Simulation summary

| Formula | Symmetry | Case | Theory | Result | experimental value |
|---|---|---|---|---|---|
| TiLuN₂ | R-3m, No. 166 | - | HSE03 | lowest zone-centre optic mode frequency (negative when imaginary) 165.8 cm-1 | - |
| SnLa₄Mg₃ | R-3m, No. 166 | - | WC | theoretical band gap Eg 0.00 eV | - |
| Lu₂MgSiO₆ | I4/m, No. 87 | - | r²SCAN | ΔHf -3.38 eV atom⁻¹ | - |
| PtV₃C | Pm-3m, No. 221 | - | r²SCAN | N(EF) with SOC 0.60 per eV per atom; cohesive energy per atom with spin-orbit coupling (SOC) 5.88 eV atom⁻¹ | - |
| PdPt₅Nb₄ | P4/mmm, No. 123 | - | r2SCAN+SOC | volume 15.9 Å³ per atom | - |
| RhNi₅MnTa | Pmmm, No. 47 | - | PBEsol+DMFT | theoretical band gap Eg 0.00 eV | - |
| CdBa₂Cl₆ | P2₁/c, No. 14 | - | r2SCAN+rVV10 | shear modulus G 12 GPa; E 32 GPa | - |
| rhombohedral perovskite LAO | - | -0.8% [0001] uniaxial strain | PBEsol | volume 10.7 Å³ per atom | unstrained LaAlO3 (R-3c): volume = 10.85 Å³/atom (diffraction) |
| α-diplatinum silicide | - | -2% [001] uniaxial strain | PBEsol | bulk resistivity × MFP, basal plane 16.54 10⁻¹⁶ Ω m²; c-axis resistivity–mean free path product 6.354 10⁻¹⁶ Ω m²; strain energy 3.687 meV/atom; uniaxial tensile stress (negative in compression) -3.520 GPa | - |
| trirutile-type Bi₂MgO₆ (001) surface | - | d_slab = 4.9 Å | HISS+SOC | theoretical smallest direct gap 3.567 eV | bulk Bi2MgO6 (P42/mnm): optical gap = 1.61 eV (diffuse reflectance) |
| lithium aluminum selenide | I-42d, No. 122 | -2.4% strain along [100], no Poisson relaxation | TASK | hole conductivity effective mass (directional harmonic mean) 0.682 m0 | - |
| PdAgCsF₆ | P312, No. 149 | - | r²SCAN | F 2p PDOS per atom integrated over occupied states 5.6; F 2p-band center vs. VBM (occupied states) -3.69 eV | - |